Gold (Au) has a first electron affinity of 2.31 eV. The first electron affinity of mercury (Hg) is not positive, as its atom forms no stable anion. Thallium (Tl)'s first electron affinity is 0.32 eV. The first electron affinity of lead (Pb) is 0.36 eV.